Experimental results

NbSe2 (4Ha, P-6m2, 12 atoms per cell) | measured | unit cell volume 258.7 Å³
Te3Pt2 (R-3m, hexagonal axes, 30 atoms per cell, diffraction) | measured | unit cell volume 706.2 Å³
Er2Mn2O7 (Fd-3m, 88 atoms per cell, diffraction) | measured | unit cell volume 963 Å³
Sc2Co21B6 (W2Cr21B6 type (tau), Fm-3m, Z = 4) | measured | unit cell volume 1172 Å³
NpBi (Fm-3m, 8 atoms per cell, cell in MAGNDATA entry 3.7) | measured | unit cell volume 258.5 Å³
Mn2O3 (cubic, Ia-3, Z = 16, X-ray diffraction) | measured | unit cell volume 835.9 Å³
HfSiO4 (scheelite type, I41/a, 24 atoms per cell) | measured | unit cell volume 232.3 Å³
CsH (rocksalt, Fm-3m, Z = 4) | measured | unit cell volume 260.7 Å³
Th2NiB10 (Pbam, 26 atoms per cell, diffraction) | measured | unit cell volume 264 Å³
NH7BiC3O2SI4 (P21, 76 atoms per cell, 296 K, diffraction) | measured | unit cell volume 1453 Å³
NaYbO2 (R-3m, hexagonal axes, Z = 3, single crystal, 296 K, single-crystal X-ray diffraction) | measured | unit cell volume 160.6 Å³
NaBeB3O6 (Pna21, 44 atoms per cell, 293 K, diffraction) | measured | unit cell volume 477.6 Å³
RuO2 (C4 (rutile) type, P42/mnm, 6 atoms per cell) | measured | unit cell volume 63.74 Å³
FeNb3S6 (P6322, Z = 2) | measured | unit cell volume 350.7 Å³
Fe4Nb4Si7 (Zr4Co4Ge7 type, I4/mmm, 60 atoms per cell) | measured | unit cell volume 797.3 Å³
BaCd (CsCl type, Pm-3m, 2 atoms per cell) | measured | unit cell volume 74.46 Å³
Gd3Sc2Ga3O12 (cubic garnet, Ia-3d, Z = 8, single crystal) | measured | unit cell volume 1986 Å³
ZnS (β, F-43m, 8 atoms per cell, 300 K) | measured | unit cell volume 158.3 Å³
NbH16C6N2Cl3O (Pna21, 116 atoms per cell, 100 K, diffraction) | measured | unit cell volume 1246 Å³
UTe3Pb2O11 (P21/c, 68 atoms per cell, diffraction) | measured | unit cell volume 1084 Å³
BaGa2B2O7 (Cmcm, Z = 4, X-ray powder diffraction) | measured | unit cell volume 593.5 Å³
As2Se3 (P21/c, Z = 4, diffraction) | measured | unit cell volume 518.6 Å³
SrFe4Sb12 (filled skutterudite, Im-3, 34 atoms per cell) | measured | unit cell volume 773.9 Å³
CsAl(NH2)4 (tetragonal, P4/n, Z = 2) | measured | unit cell volume 308.7 Å³
Sn (tetragonal, I41/amd, 4 atoms per cell, 298 K) | measured | unit cell volume 108.1 Å³
TiGePt (Pnma, Z = 4) | measured | unit cell volume 186.3 Å³
LiIO3 (P42/n, Z = 8, diffraction) | measured | unit cell volume 583.2 Å³
ErPS4 (I41/acd, 96 atoms per cell, diffraction) | measured | unit cell volume 2133 Å³
NpSb (NaCl type, Fm-3m, 8 atoms per cell) | measured | unit cell volume 244.3 Å³
LiMn2O4 (spinel, Fd-3m, 56 atoms per cell) | measured | unit cell volume 559.5 Å³
SrLa6OsI12 (R-3, hexagonal axes, Z = 3, diffraction) | measured | unit cell volume 2546 Å³
TbHg3 (Ni3Sn type, P63/mmc, 8 atoms per cell) | measured | unit cell volume 182.4 Å³